First-principles data

Br5 Ca1 Cs1 Hg1 (C2/c) / r2SCAN+rVV10 / cell volume per atom: 36.9 Å³/atom
Cs1 O2 Tl1 (R3̄m) / r²SCAN / cell volume per atom: 18.3 Å³/atom
MgPd3Cu2 (P-3m1) / PET-OMAD-S (machine-learned potential) / cell volume per atom: 13.7 Å³/atom
TiSnGe2Se6 (R3) / r2SCAN+rVV10 / cell volume per atom: 25.2 Å³/atom
Cr3 Fe2 N1 (P4₁2₁2) / r²SCAN / cell volume per atom: 11.1 Å³/atom
Hf4Cr (I4/m), at 6 GPa / r²SCAN / cell volume per atom: 19.0 Å³/atom
B3 C1 Hf3 (Cmcm) / r2SCAN+rVV10 / cell volume per atom: 11.5 Å³/atom
Ca2 Ga1 Ge2 Rh5 (P4/mbm) / r²SCAN / cell volume per atom: 16.4 Å³/atom
Co (cobalt) (Pm3̄n) / LDA / cell volume per atom: 10.3 Å³/atom; vs measured: Co (Fm-3m): volume = 11.17 Å³/atom (diffraction)
H1 Lu15 O40 Ti7 W1 (P1) / r2SCANh / cell volume per atom: 13.9 Å³/atom
Hg1 Mg1 Se1 Te1 (P3m1) / BEEF-vdW / cell volume per atom: 33.0 Å³/atom
Pd1 Pt1 Te4 (Pca2₁) / r²SCAN / cell volume per atom: 24.6 Å³/atom
ferberite (iron tungstate) / rev-vdW-DF2 / cell volume per atom: 11.0 Å³/atom; vs measured: volume = 11.31 Å³/atom (diffraction)
TaPtSe3Te (Cm) / r2SCAN+D3(BJ) / cell volume per atom: 23.5 Å³/atom
BiO2 (C2/c), +3% biaxial strain in the (001) plane / GGA-PBEsol / cell volume per atom: 14.5 Å³/atom; vs measured: unstrained BiO2 (C2/c): volume = 13.98 Å³/atom (diffraction)
Au1 C2 In1 Ti4 (P6̄m2) / GGA-PBEsol / cell volume per atom: 14.1 Å³/atom
rock-salt lead selenide, at a pressure of 4 GPa / PET-MAD-S 1.6 (machine-learned potential) / cell volume per atom: 27.5 Å³/atom; vs measured: PbSe (Fm-3m) at ambient pressure: volume = 28.45 Å³/atom (120 K, diffraction)
Ge1 Ni6 Ta1 (P4/mmm) / PET-OMat-S (machine-learned potential) / cell volume per atom: 11.9 Å³/atom
Ge15 Mo1 O48 Sr16 (Fm3̄m) / r2SCANh / cell volume per atom: 11.0 Å³/atom
Cl3 K2 Na1 (I4/mmm) / r2SCAN+D3(BJ) / cell volume per atom: 27.6 Å³/atom
C18H16N2S4 (P-1) / HSE06+D3 / cell volume per atom: 11.4 Å³/atom
Hf1 In1 Pd2 (P4/mmm) / AM05 / cell volume per atom: 17.3 Å³/atom
Te4 Ti1 Zr1 (P2/m), -1% strain applied along the [001] axis / r2SCAN+D3(BJ) / cell volume per atom: 28.7 Å³/atom
PdAgO2 (Pmmm), -1% biaxial strain in the (001) plane / GGA-PBEsol / cell volume per atom: 13.3 Å³/atom
BaSnO₃ (barium stannate) (R3̄), at a pressure of 10 GPa / PET-OMat-S (machine-learned potential) / cell volume per atom: 15.2 Å³/atom; vs measured: BaSnO3 (Pm-3m) at ambient pressure: volume = 13.87 Å³/atom (diffraction)
C28H28N2O4 (P-1) / r2SCAN+rVV10 / cell volume per atom: 8.7 Å³/atom
Nb4SiSb2 (I4/mcm) / r²SCAN / cell volume per atom: 19.2 Å³/atom
CdHgO2 (I-42d) / GGA-PBEsol / cell volume per atom: 16.8 Å³/atom; vs measured: CdHgO2 (C2/m): volume = 15.04 Å³/atom (diffraction)
Fe1 Si1 Y1 (P4/nmm) / optB88-vdW / cell volume per atom: 17.6 Å³/atom
Ga7AlN4P4 (P3m1) / r²SCAN / cell volume per atom: 15.4 Å³/atom
CdCaTe2 (P4/mmm) / GGA-PBEsol / cell volume per atom: 29.3 Å³/atom
Al2 Hf3 Zr1 (P3̄m1) / GGA-PBEsol / cell volume per atom: 19.5 Å³/atom